Calculations on TiPt2S2Se4 (Cm, #8) with r²SCAN+D3(BJ) (remark: without LO-TO splitting) yield a highest zone-center phonon of 396 cm-1.

With PBEsol, we obtain for BiSbIn2O6 (Pmn2_1, #31) (remark: without LO-TO splitting) a highest zone-center phonon of 554 cm-1.

With PBEsol, we obtain for Mg4Cd3O7 (I4/mmm, #139) (remark: without LO-TO splitting) a highest zone-center phonon of 647 cm-1.

Calculations on Sc2SnN (Immm, #71) with r²SCAN (remark: without LO-TO splitting) yield a highest zone-center phonon of 530 cm-1.

Calculations on MgInGaO4 (R3m, #160) with r²SCANh (remark: without LO-TO splitting) yield a highest zone-center phonon of 682 cm-1.

With HSE06, we obtain for CaCuTeF (P4/nmm, #129) (remark: without LO-TO splitting) a highest zone-center phonon of 281 cm-1.

With r²SCAN, we obtain for NiPd2Fe (P4/mmm, #123) (remark: without LO-TO splitting) a highest zone-center phonon of 235 cm-1.

Calculations on RbZnGaBr6 (P312) (on the lattice of RbZnInBr6) with PBEsol (remark: without LO-TO splitting) yield a highest zone-center phonon of 203 cm-1.

Calculations on CoAgNi6 (P2/m, #10) with EAM (force field) (remark: without LO-TO splitting) yield a highest zone-center phonon of 308 cm-1.

Calculations on Ba5SrS2Se4 (C2/m, #12) with HSE06 (remark: without LO-TO splitting) yield a highest zone-center phonon of 212 cm-1.

With PET-OMat-S (machine-learned potential), we obtain for SrPbFeBiO6 (F-43m) (on the lattice of SrPbFeNbO6) (remark: without LO-TO splitting) a highest zone-center phonon of 829 cm-1.

Calculations on TiNi2Pb (Fm-3m, #225) with optB88-vdW (remark: without LO-TO splitting) yield a highest zone-center phonon of 174 cm-1.

With PBEsol, we obtain for LuAu5 (F-43m) (remark: without LO-TO splitting) a highest zone-center phonon of 246 cm-1.

With r²SCAN, we obtain for InAl3P3As (P3m1, #156) (remark: without LO-TO splitting) a highest zone-center phonon of 457 cm-1.

With r²SCAN, we obtain for PbMg3Se2Te2 (Amm2, #38) (remark: without LO-TO splitting) a highest zone-center phonon of 282 cm-1.

Calculations on Pb4CdSTe4 (R-3m) (+1% uniaxial strain along [1-100]) with r²SCAN (remark: without LO-TO splitting) yield a highest zone-center phonon of 187 cm-1.

With r²SCAN, we obtain for VMnIrNi (Pmmm, #47) (-1% uniaxial strain along [100]) (remark: doubtful; without LO-TO splitting) a highest zone-center phonon of 281 cm-1.

Calculations on niobium tetrafluoride (I4/mmm, #139) (+2% uniaxial strain along [100], other dimensions held) with rVV10 (remark: without LO-TO splitting) yield a highest zone-center phonon of 598 cm-1.

With HSE06+D3(BJ), we obtain for bismuth sulfide iodide (C2/m, #12) (remark: without LO-TO splitting) a highest zone-center phonon of 294 cm-1. Experiment gives BiSI (Pnma) a highest zone-centre phonon of 284 cm⁻¹ (film, Raman).

With SevenNet-l3i5 (machine-learned potential), we obtain for SbB4N5 (I-4, #82) (remark: without LO-TO splitting) a highest zone-center phonon of 938 cm-1.

With r²SCAN, we obtain for Ba2ZrTiN4 (P4mm, #99) (remark: without LO-TO splitting) a highest zone-center phonon of 779 cm-1.

With HSE06, we obtain for Sc3InAlN5 (I4mm, #107) (remark: without LO-TO splitting) a highest zone-center phonon of 808 cm-1.

Calculations on BaIrGe (P4/nmm, #129) (-3% biaxial strain in the (001) plane) with PBEsol (remark: without LO-TO splitting) yield a highest zone-center phonon of 250 cm-1.

With MACE-MPA-0 (machine-learned potential), we obtain for K2CdO2 (I4/mmm, #139) (remark: without LO-TO splitting) a highest zone-center phonon of 610 cm-1.

Calculations on LiTiIrSn (F-43m, #216) with LDA (remark: without LO-TO splitting) yield a highest zone-center phonon of 425 cm-1.

Calculations on InMg (P4/mmm, #123) with AM05 (remark: without LO-TO splitting) yield a highest zone-center phonon of 210 cm-1.

With PBEsol, we obtain for Mg2CoZn2Cd (C2/m, #12) (remark: without LO-TO splitting) a highest zone-center phonon of 292 cm-1.

With LDA, we obtain for germanium(IV) sulfide (I4_1/amd, #141) (remark: without LO-TO splitting) a highest zone-center phonon of 387 cm-1.

Calculations on UMo5O16 (P2) with r²SCAN+U (remark: without LO-TO splitting) yield a highest zone-center phonon of 913 cm-1.

With r²SCAN+rVV10, we obtain for In4SnGeS8 (R3m) (remark: has imaginary modes; without LO-TO splitting) a highest zone-center phonon of 307 cm-1.

With r²SCAN, we obtain for Al4PAsSb2 (R3m, #160) (+2.4% shear strain between [1-100] and [11-20]) (remark: without LO-TO splitting) a highest zone-center phonon of 424 cm-1.

Calculations on zircon-type lutetium orthovanadate (I4_1/amd, #141) (+0.8% biaxial strain in the (001) plane) with r²SCAN (remark: without LO-TO splitting) yield a highest zone-center phonon of 913 cm-1. Experimentally, unstrained LuVO4 (I41/amd) has a highest zone-centre phonon of 901 cm⁻¹ (Raman).